Computed values

NaMgAs (001) on top of HfO2 (001) [Pbca] | r2SCAN+rVV10 with HSE06 band edges | valence offset (film less substrate): 4.77 eV | conduction offset (film less substrate): 0.516 eV
Co3Pt12Zn [P4/mmm, No. 123] | r2SCAN meta-GGA | field gradient Vzz (Zn): 0.21 ×10²¹ V/m² | field gradient's asymmetry (Zn): 0.00 | quadrupole coupling size (Zn): 0.619 MHz | highest NQR line (Zn): 0.186 MHz
Mg2Rb2S3 [C2/m, No. 12] | HSE06 hybrid DFT | calculated least direct gap: 3.38 eV
Ag2CuFeO4 [P2/m, No. 10] | r2SCAN+U shifted to the HSE06 gap | calculated onset above band gap: 0.10 eV | onset of direct absorption at 10 per μm: 1.68 eV | direct absorption at 589 nm: 38 per μm | efficiency of an ideal solar cell 0.5 μm thick by direct absorption: 29.6 %
Cu2VS4 [P-42m], +0.8% biaxial strain in the (001) plane | rVV10 | lowest optical phonon at the zone centre (negative if imaginary): 75.79 cm⁻¹
AlAu6Pd12 [R-3, No. 148] | r2SCAN meta-GGA | mean Bader charge (Pd): -0.09 e | mean Bader charge (Au): -0.11 e | mean Bader charge (Al): 1.77 e
zinc-blende InP, Si_In-V_In pair | HSE06 hybrid DFT (remark: Si_In–v_In(+1) can rearrange into a lower defect; the host may rearrange around Si_In–v_In(+1); Si_In–v_In can rearrange into a lower defect; shallow levels aren't counted) | highest stable charge: 1 e
H-type La2Si2O7 [P-1], C on O's site, site 2i at 0.3 0.9 0.98 | r2SCAN with HSE06 band edges (remark: further charges may be stable) | transition level above valence band (0/-1): 3.22 eV | transition level below conduction band (0/-1): 3.62 eV | transition level above valence band (-1/-2): 3.93 eV | transition level below conduction band (-1/-2): 2.91 eV
Au2Cs2SeTe [Amm2, No. 38], 1 + 1 superlattice | HSE06 hybrid DFT | calculated band gap: 2.5 eV
AlB3Ba3O9 [R-3, No. 148] | r2SCAN meta-GGA | elastic constant (C11): 151 GPa | elastic constant (C12): 58.5 GPa | elastic constant (C13): 62.3 GPa | elastic constant (C33): 218 GPa | elastic constant (C44): 49.7 GPa | elastic constant (C14): 1.7 GPa
InGaZnO4 [P2/m], Al on Ga's site next to Li on Zn's site, an ordered alloy | PBE0 | binding energy (positive if they attract) (Al_Ga(0) + Li_Zn(+1) → Al_Ga–Li_Zn(+1)): -0.04 eV | binding energy (positive if they attract) (Al_Ga(0) + Li_Zn(0) → Al_Ga–Li_Zn(0)): -0.09 eV | binding energy (positive if they attract) (Al_Ga(0) + Li_Zn(-1) → Al_Ga–Li_Zn(-1)): 0.03 eV
K2RhAgH6 [P-3m1] | HSE06 hybrid DFT | calculated band gap: 3.2 eV
Al6C3N2 [R-3m], at 300 K | r2SCAN meta-GGA | lattice thermal conductivity: 39 W/(m K) | isotopically pure lattice thermal conductivity: 39 W/(m K) | lattice thermal conductivity in 100 nm grains: 22 W/(m K) | lattice thermal diffusivity: 16 mm²/s | isochoric heat capacity: 2.40 MJ/(m³ K) | heat capacity weighted anharmonic linewidth percent of frequency: 0.74
B2Hf2InRu5 [P4/mbm, No. 127] | r2SCAN meta-GGA | mean interband ε2 from 800 to 2500 nm: 25
N5Sr5Ta [Pbcm, No. 57] | r2SCAN meta-GGA | r2SCAN gap without the coupling: 1.51 eV
CaAl2O4 [P21/m], Ca migration by the vacancy mechanism, charge: 2, path: the easiest | HSE06 on a learned potential's paths | migration barrier: 1.37 eV
GaInSeTe [P3m1, No. 156] | r2SCAN+rVV10 | electron density of states mass: 0.18 m_e | effective density of conduction states at 300 K: 1.9e+18 per cm³ | distance to the next conduction band: 2.70 eV | hole mass: 0.30 m_e | hole density of states mass: 1.1 m_e | effective density of valence states at 300 K: 2.8e+19 per cm³
iseite (Mn2Mo3O8) | HSE06 hybrid DFT | sizes of the largest moments within atomic spheres (Mn): 4.19 μB [experiment: ordered moment = 4.2 μB (for Mn, 2 K, neutron powder diffraction)]
Bi2O6Ra [P-31m, No. 162] | r2SCAN meta-GGA | r2SCAN gap without the coupling: 1.78 eV
C15H15F3O [P21, No. 4] | r2SCAN+rVV10 | distance to the next valence band: 0.00 eV
ZrTiMoO6 [Pc] | r2SCAN+U and HSE06 | electronic permittivity: 5.84 | ionic permittivity: 41.5 | refractive index: 2.42 | birefringence: 0.133 | reflectance below the gap: 0.172 | electronic polarisability: 15.4 Å³ per formula unit
Pb5Si3 [Pm, No. 6] | MACE-MPA-0 (machine-learned potential) | shear modulus (Hill average): 11.91 GPa | Young's modulus (Hill average): 32.76 GPa | Poisson's ratio (Hill average): 0.375 | longitudinal speed of sound in a polycrystal: 2.896 km/s | transverse speed of sound in a polycrystal: 1.295 km/s | elastic Debye temperature: 136.0 K
MnSn2Te3 [Pnma, No. 62] | r2SCAN+rVV10 | mean Bader charge (Mn): 0.90 e | mean Bader charge (Sn): 0.69 e | mean Bader charge (Te): -0.76 e
Cu2Au2Sb [P4/mbm] | r2SCAN meta-GGA | resistivity times mean free path along worst axis: 14.2 ×10⁻¹⁶ Ω m²
CoPt2 [I41/amd, No. 141] | r2SCAN meta-GGA | site moments (Co): 2.28 μB
AgNi5P [P4/mmm, No. 123] | PET-OMat-S (machine-learned potential) | formation energy: -0.1 eV/atom
Au2NbPd4 [P1, No. 1] | r2SCAN meta-GGA | resistivity times mean free path along worst axis: 34.9 ×10⁻¹⁶ Ω m²
Cd2GeSiAs4 [I-4] | r2SCAN+rVV10 | electron effective mass: 0.06 m_e
Cd2CoO6Te [P21/c, No. 14] | HSE06 hybrid DFT | calculated band gap: 2.2 eV
Y3RhAu [P21/c] | r2SCAN meta-GGA | mean Bader basin volume (Y): 18.6 Å³ | mean Bader basin volume (Rh): 33.1 Å³ | mean Bader basin volume (Au): 37.5 Å³
C8GeSi7 [P3m1, No. 156], (11-20) facet | r2SCAN meta-GGA | surface energy: 2.8 J/m2
Sr2Pt8As [Amm2] | r2SCAN meta-GGA | quadrupole coupling size (As): 42.1 MHz | highest NQR line (As): 23.1 MHz